Computed values

- orthorhombic BaMg$_{2}$SeS$_{2}$ [Immm, orthorhombic]: HISS calculated band-gap energy 3.10 eV
- α-MnMoO$_{4}$ [C2/m, monoclinic]: r²SCAN+U+rVV10 calculated direct band gap 2.55 eV
- AlB2-type CrB$_{2}$: r²SCANh (remark: in its own antiferromagnetic order) net spin moment 0.00 μ_B/atom
- rock-salt CsCl [Fm$\bar{3}$m, cubic]: r²SCAN calculated band-gap energy 5.47 eV [experiment: CsCl (Pm-3m): band gap = 8.3 eV]
- monoclinic Na$_{3}$La$_{2}$AcSe$_{6}$ [C2/m, monoclinic]: r²SCAN+rVV10 CBM effective mass 0.59 m0
- orthorhombic Fe$_{14}$CoGe [Cmmm, orthorhombic]: r²SCAN mass per unit volume 8.04 g cm⁻³, energy relative to competing phases 14 meV/atom, cohesion energy 4.67 eV/atom, N(E$_{F}$) 0.49 per eV per atom
- tetragonal Zr$_{2}$Ru$_{5}$InSi$_{2}$ [P4/mbm, tetragonal]: r²SCAN In quadrupolar coupling constant C$_{Q}$ (absolute value) 101 MHz, highest nuclear quadrupole resonance frequency of indium 16.9 MHz, V$_{zz}$(Si) 1.20 ×10²¹ V/m², EFG asymmetry (Si) 0.51
- monoclinic Mo$_{4}$O$_{4}$(PO$_{4}$)$_{5}$ [Cc, monoclinic]: HSE calculated band-gap energy 1.43 eV